Simulation summary

Formula	Space group	System	Functional	Remark	Result	experiment
HfO8TaTi2	C2/m, monoclinic	-	PBEsol+DMFT	-	Sommerfeld coefficient γ 35.75 mJ/(mol K²)	-
K2CuF4 (potassium tetrafluorocuprate(II))	Cmce, orthorhombic	-	r2SCAN	-	vibrational entropy S_vib at T = 50 K 20.3 J/(mol K); vibrational entropy S_vib at T = 100 K 69.3 J/(mol K); vibrational entropy S_vib at T = 200 K 153.3 J/(mol K); vibrational entropy S_vib at T = 298 K 213.5 J/(mol K); vibrational entropy S_vib at T = 600 K 329.0 J/(mol K); vibrational entropy S_vib at T = 1000 K 416.5 J/(mol K)	-
cinnabar (mercury sulfide) (HgS)	-	-	PET-OMAD-S (machine-learned potential)	-	min. optical phonon freq. at Γ (imag. as negative) 32.36 cm⁻¹; coefficient of linear expansion at room temperature averaged over the three principal axes 29.60 ppm/K; linear thermal expansion coefficient perpendicular to the c axis at room temperature 45.63 ppm/K; c-axis coefficient of thermal expansion (CTE) at room temperature -2.461 ppm/K; mode-averaged Grüneisen parameter at room temperature 1.227; Cp (300 K) 48.32 J/(mol K)	linear thermal expansion coefficient = 18.1 10⁻⁶/K (trigonal, in the basal plane, 293 to 473 K), linear thermal expansion coefficient = 18.1 10⁻⁶/K (in the basal plane, 293 to 473 K), linear thermal expansion coefficient = 18.8 10⁻⁶/K (cinnabar (α), along c, 293 to 473 K), heat capacity = 48.8 J/(mol K) (α (cinnabar), 298 K)
Co8Mg3Sc	P3m1, trigonal	-	r2SCAN	-	formation energy relative to the convex hull 11 meV/atom; crystal binding energy relative to isolated atoms 3.98 eV/atom; Fermi-level density of states 0.73 per eV per atom; Sommerfeld constant without mass enhancement 20.6 mJ/(mol K²); theoretical density 6.11 g/cm^3	-
MoMn2C	Cmcm	double counting: fixed, bands: pbesol, kelvin: 600	PBEsol+DMFT at 600 K with a fixed double counting	-	magnetic-ion contribution to the states at the poorer edge of the DMFT gap (0 if there is no gap or a wide band sets it) 0.00 %; electronic heat capacity coefficient by DMFT 30.4 mJ/(mol K²)	-
Ga4Ru3Sc	Pmma, orthorhombic	-	r2SCAN	-	formation energy relative to the convex hull 87 meV/atom; crystal binding energy relative to isolated atoms 4.70 eV/atom; Fermi-level density of states 0.40 per eV per atom; Sommerfeld constant without mass enhancement 7.52 mJ/(mol K²); theoretical density 8.93 g/cm^3	-
Cu4Ga3Sr2Zn	P-4m2, tetragonal	-	r2SCAN	-	formation energy relative to the convex hull 53 meV/atom; crystal binding energy relative to isolated atoms 3.19 eV/atom; Fermi-level density of states 0.48 per eV per atom; Sommerfeld constant without mass enhancement 11.2 mJ/(mol K²); theoretical density 6.23 g/cm^3	-
Ga2Ti5Zn	I4/mmm, tetragonal	-	PBEsol+DMFT	-	Sommerfeld coefficient γ 25.352 mJ/(mol K²)	-
manganese aluminum boride MAB phase (Mn2AlB2)	Cmmm, orthorhombic	-	PBEsol+DMFT	-	Sommerfeld coefficient γ 20.060 mJ/(mol K²)	-
GaNbO4 (gallium niobate)	C2/m, monoclinic	-	r2SCAN	-	min. optical phonon freq. at Γ (imag. as negative) 110.8 cm⁻¹; coefficient of linear expansion at room temperature averaged over the three principal axes 3.367 ppm/K; mode-averaged Grüneisen parameter at room temperature 0.773; Cp (300 K) 111.36 J/(mol K); absolute entropy at 298.15 K 106.08 J/(mol K)	-
Ag2Mg9Y3	Immm, orthorhombic	-	r2SCAN	-	formation energy relative to the convex hull 65 meV/atom; crystal binding energy relative to isolated atoms 2.49 eV/atom; Fermi-level density of states 0.65 per eV per atom; Sommerfeld constant without mass enhancement 21.6 mJ/(mol K²); theoretical density 3.49 g/cm^3	-
CaGa2PtRh	P4/nmm, tetragonal	-	PBEsol+DMFT	-	Sommerfeld coefficient γ 4.235 mJ/(mol K²)	-
Ag4Sn2Sr	P42/mnm, tetragonal	-	r2SCAN	-	formation energy relative to the convex hull 71 meV/atom; crystal binding energy relative to isolated atoms 3.03 eV/atom; Fermi-level density of states 0.49 per eV per atom; Sommerfeld constant without mass enhancement 8.05 mJ/(mol K²); theoretical density 7.88 g/cm^3; formation energy with SOC -0.201 eV/atom	-
Ag6AsCl12	R-3, rhombohedral	-	r²SCAN+rVV10	-	formation energy relative to the convex hull 45 meV/atom; crystal binding energy relative to isolated atoms 2.64 eV/atom; Fermi-level density of states 0.32 per eV per atom; Sommerfeld constant without mass enhancement 14.2 mJ/(mol K²); theoretical density 4.36 g/cm^3	-
Al2Cr3CuSe8	R3m, rhombohedral	-	r2SCAN	-	CV at 50 K 81 J/(mol K); CV at 100 K 200 J/(mol K); CV at 200 K 295 J/(mol K); CV at 298 K 322 J/(mol K); CV at 600 K 342 J/(mol K); CV at 1000 K 347 J/(mol K)	-
Ag2O8Sr5	I4/mmm, tetragonal	-	r2SCAN	-	vibrational entropy S_vib at T = 50 K 33 J/(mol K); vibrational entropy S_vib at T = 100 K 111 J/(mol K); vibrational entropy S_vib at T = 200 K 264 J/(mol K); vibrational entropy S_vib at T = 298 K 382 J/(mol K); vibrational entropy S_vib at T = 600 K 621 J/(mol K); vibrational entropy S_vib at T = 1000 K 807 J/(mol K)	-
V6GaSn	Amm2	-	r2SCAN	-	formation energy relative to the convex hull 30 meV/atom; crystal binding energy relative to isolated atoms 4.45 eV/atom; Fermi-level density of states 0.72 per eV per atom; Sommerfeld constant without mass enhancement 13.52 mJ/(mol K²); theoretical density 6.97 g/cm^3; formation energy with SOC -0.183 eV/atom	-
La2LiMgRu2Si4	C222, orthorhombic	+3% biaxial strain in the (001) plane	PBEsol+DMFT	-	Sommerfeld coefficient γ 18.13 mJ/(mol K²)	-
melt-quenched amorphous Al–Ge–Sr–O (20.2 at.% Al, 13.7 at.% Ge, 4.2 at.% Sr and 61.9 at.% O)	-	-	r²SCAN+rVV10	a learned potential made the glass	S_vib(300 K) 2.00 k_B per atom; zero-point energy per atom 82.5 meV/atom	-
Ba2AuGa7	P-4m2	-	r2SCAN	-	formation energy relative to the convex hull 23 meV/atom; crystal binding energy relative to isolated atoms 3.27 eV/atom; Fermi-level density of states 0.35 per eV per atom; Sommerfeld constant without mass enhancement 8.3 mJ/(mol K²); theoretical density 7.09 g/cm^3; formation energy with SOC -0.532 eV/atom	-
BaIn6La	Pmm2, orthorhombic	-	r2SCAN	-	formation energy relative to the convex hull 87 meV/atom; crystal binding energy relative to isolated atoms 3.04 eV/atom; Fermi-level density of states 0.41 per eV per atom; Sommerfeld constant without mass enhancement 7.76 mJ/(mol K²); theoretical density 6.82 g/cm^3	-
HfTi2	P6/mmm, hexagonal	-	PBEsol+DMFT	-	Sommerfeld coefficient γ 8.298 mJ/(mol K²)	-
ScHfPtZn	F-43m	-	r2SCAN	-	formation energy relative to the convex hull 102 meV/atom; crystal binding energy relative to isolated atoms 5.12 eV/atom; Fermi-level density of states 0.83 per eV per atom; Sommerfeld constant without mass enhancement 7.80 mJ/(mol K²); theoretical density 11.14 g/cm^3; formation energy with SOC -0.731 eV/atom	-
CoDy3GaSe7	P63, hexagonal	-	r2SCAN	-	vibrational entropy S_vib at T = 50 K 66 J/(mol K); vibrational entropy S_vib at T = 100 K 185 J/(mol K); vibrational entropy S_vib at T = 200 K 359 J/(mol K); vibrational entropy S_vib at T = 298 K 472 J/(mol K); vibrational entropy S_vib at T = 600 K 676 J/(mol K); vibrational entropy S_vib at T = 1000 K 828 J/(mol K)	-